Computed values

| formula | space group | case | theory | remark | result | measured |
|---|---|---|---|---|---|---|
| orthorhombic MgB4 | Pnma | - | r2SCAN | - | static permittivity 22.0 | - |
| C54-TiSi2 | - | substitutional Lu impurity at the Ti site (LuTi), substitution level 1/12 | r2SCAN+SOC | - | density of states within about 0.4 eV of the Fermi level 0.366 states/eV per atom | - |
| monoclinic Cs2Hg3Br8 | C2/m | - | r2SCAN+rVV10 | - | nearest neighbours (Hg–Br) 2.47 Å; nearest neighbours (Cs–Br) 3.57 Å | - |
| monoclinic CH3O3PSn | P2_1/c | - | r2SCAN+rVV10 | - | bulk modulus 18 GPa | - |
| monoclinic RbBaScSi3O9 | P2_1/c | substitutional Al impurity at the Si site (AlSi), 4e Wyckoff site, (x, y, z) = (0.25, 0.75, 0.82) | r2SCAN with HSE06 band edges | further charges may be stable | transition level above valence band (0/-1) 1.87 eV; transition level below conduction band (0/-1) 4.63 eV | - |
| monoclinic Na3Mn2CrTe6 | C2/m | - | r2SCAN+rVV10 | - | states at the Fermi level 0.34 per eV per atom | - |
| rhombohedral AuGaHfO3 | R-3m | - | r2SCAN | - | net moment 0.00 μB/atom | - |
| orthorhombic Y3Ir2Ge3 | Cmcm | (001)-oriented surface, outermost layer YGe, subsurface Y and, on the other side, outermost layer Y, subsurface Ir | r2SCAN | - | mean surface energy 1.30 J/m²; mean tensile surface stress averaged over directions 0.8 N/m | - |
| Na2HfSi4O11 | C2/c | - | r2SCAN | - | hole mass (at 6° from c) 4.4 m_e; hole mass (along b) 5.2 m_e; hole mass (at 6° from the normal to the bc plane) 17 m_e | - |
| orthorhombic Cs2Li2VTe4 | C222 | - | r2SCAN+rVV10 | - | site moments (V) 1.25 μB; site moments (Te) -0.05 μB | - |
| rhombohedral Y3In3TiTe8 | R-3m | - | r2SCAN+rVV10 | - | field gradient Vzz (Y) -1.04 ×10²¹ V/m²; field gradient's asymmetry (Y) 0.86; field gradient Vzz (In) -2.60 ×10²¹ V/m²; field gradient's asymmetry (In) 0.01; quadrupole coupling size (In) 48.5 MHz; highest NQR line (In) 8.09 MHz | - |
| tetragonal BaO2 | - | +0.75% [110] uniaxial strain | PBEsol | without LO-TO splitting | top optical phonon 920 cm-1 | unstrained BaO2 (I4/mmm): highest zone-centre phonon = 843 cm⁻¹ (powder, Raman) |
| CsRbCaBr4 | I4mm | - | HSE06 | - | calculated band gap 5.46 eV | - |
| monoclinic YClBr2 | C2/m | (001) plane strained biaxially by +1.5% | LDA | - | volume 32.0 Å³/atom | - |
| Rb(N2)(N3) | Pmmn | - | r2SCAN+rVV10 | - | electron mass (along b) 1.9 m_e; electron mass (along a) 9.6 m_e | - |
| Rb2TeSe4 | C2/m | - | r2SCAN+SOC | The undoped crystal's own electrons and holes change the coefficient by 10 μV/K or more up to 10¹⁸ per cm³ at 900 K, and the second set's often at heavier doping and lower temperature too. Those values hang on the gap, and on giving electrons and holes the same relaxation time. r2SCAN usually makes a gap too narrow. HSE06 gives these bands a gap of 1.62 eV | undoped Seebeck coefficient (600 K) -305 μV/K; undoped Seebeck coefficient (900 K) -294 μV/K | - |
| STAS (Sr3Al3TaSi2O14) | - | - | r2SCAN | - | largest longitudinal e 0.43 C/m²; largest longitudinal d 4.2 pC/N; largest shear d 8.4 pC/N; size of hydrostatic d 0.0 pC/N; largest longitudinal g 45.3 mV m/N; largest thickness coupling k2 1.2 % | - |
| orthorhombic MoPtB2 | Pnma | in the unit cell of MoNiB2 | r2SCAN | - | mean distance to the nearest neighbour 1.909 Å; mean distance from the Pt site to its 5 nearest neighbours 2.152 Å | - |
| YAl2Si2 | P-3m1 | (0001) surface | r2SCAN | - | work function 4.20 eV | - |
| tetragonal Zr2TiCu | P4_2/mmc | - | PBEsol | - | volume 17.9 Å³/atom | - |
| hexagonal Ti4Al3 | P6/mmm | - | PET-MAD-S 1.6 (machine-learned potential) | without LO-TO splitting | top optical phonon 489 cm-1 | - |
| monoclinic Na3(NO3)(SO4)·H2O | P2_1/m | - | r2SCAN+rVV10 shifted to the HSE06 gap | - | refractive index at long wavelengths 1.50; electronic permittivity 2.25; refractive index at 589 nm 1.51; birefringence at long wavelengths 0.121; birefringence at 589 nm 0.129; Abbe number 56 | refractive index = 1.481 (darapskite, at 589 nm, single listed index) |
| zirconia(001) (P4_2/nmc) on a gallium arsenide (100) (F-43m) substrate | - | - | r2SCAN+rVV10 | - | work of separation 0.48 J/m²; shortest distance across 1.97 Å; interface dipole -0.48 eV | - |
| 4H-SiC | P6_3mc | Si–C complex (Si_C–C_i) | HSE06 | Si_C–C_i(+2) has rearranged away from the named sites | net spin moment (charge +2) 0 μB | - |
| monoclinic BaSb2Se4 | P2_1/c | substitutional N impurity at the Se site (NSe), 4e (0.4, 0.08, 0.4), under optimal growth conditions for forming this defect | r2SCAN+rVV10 with HSE06 band edges | further charges may be stable | formation energy with Fermi level at valence band top (charge +1) 2.92 eV; formation energy with Fermi level at valence band top (charge -1) 3.14 eV | - |
| TaZn3Ga3 | R-3m | - | r2SCAN | - | electrons per atom (filled shells, Ga 4p) 2.4; band centre from the Fermi level (filled shells, Ga 4p) -4.42 eV | - |
| monoclinic FeTiTe3 | P2_1/m | - | r2SCAN+rVV10 shifted to the HSE06 gap | - | refractive index at long wavelengths 4.55; electronic permittivity 20.7; refractive index at 589 nm 2.98; birefringence at long wavelengths 1.679; birefringence at 589 nm 0.907; onset of direct absorption at 1 per μm 0.68 eV | - |
| triclinic NiAsO3 | P1 | - | HSE06 | - | electronic permittivity 3.85; refractive index 1.96; birefringence 0.061; reflectance below the gap 0.106; electronic polarisability 6.99 Å³ per formula unit | - |
| YFeSn3 | Amm2 | - | r2SCAN | - | field gradient Vzz (Y) -1.47 ×10²¹ V/m²; field gradient's asymmetry (Y) 0.60; field gradient Vzz (Fe) -1.28 ×10²¹ V/m²; field gradient's asymmetry (Fe) 0.39 | - |
| monoclinic BaSr2Cr2O8 | C2 | - | r2SCAN+U | - | effective density of valence states at 300 K 3.2e+20 per cm³; distance to the next valence band of its spin 0.10 eV; distance to the valence top of the other spin 2.35 eV | - |
| CuAlW2O8 | P-3m1 | - | PBEsol0 | - | calculated smallest direct gap 4.607 eV; median energy of the optical transitions 11.02 eV | - |
| orthorhombic C3Si | Pmma | - | LDA | - | lowest optical phonon at the zone centre (negative if imaginary) 263.3 cm⁻¹ | - |